Computed values

At the DFT-PBE level, L12 TiPd3 (at the lattice parameters of TiZn3) shows a wavenumber of the lowest-lying optical phonon at the Brillouin zone centre (negative if imaginary) of 133.3 cm^-1.
At the DFT (r2SCAN) level, Zr3HfN4 (zirconium hafnium nitride) (space group #65) shows a wavenumber of the lowest-lying optical phonon at the Brillouin zone centre (negative if imaginary) of 130.3 cm^-1.
At the DFT-PBEsol level, cassiterite (SnO2) shows a wavenumber of the lowest-lying optical phonon at the Brillouin zone centre (negative if imaginary) of 103.1 cm^-1, an isotropic average of the lattice thermal conductivity tensor at room temperature of 37.74 W/m-K, a κL (⊥ c, 300 K) of 31.85 W/m-K, a lattice thermal conductivity κL along c at room temperature of 49.52 W/m-K and an isotopically pure lattice thermal conductivity κ_pure at room temperature, averaged over x, y and z of 39.77 W/m-K. Experimentally, it has a thermal conductivity of 0.295 W/(cm K) (ceramic, 314.6 K, 98 wt% SnO2, bulk density 6.62 g/cm3), a thermal conductivity of 55 W/(m K) (rutile, in the basal plane) and a thermal conductivity of 98 W/(m K) (along c, 300 K).
According to DFT-PBEsol, A15 V3Ir has a wavenumber of the lowest-lying optical phonon at the Brillouin zone centre (negative if imaginary) of 136.8 cm^-1, an e-ph coupling constant of 0.329 and a 300 K electron mean free path of 5.479 nm.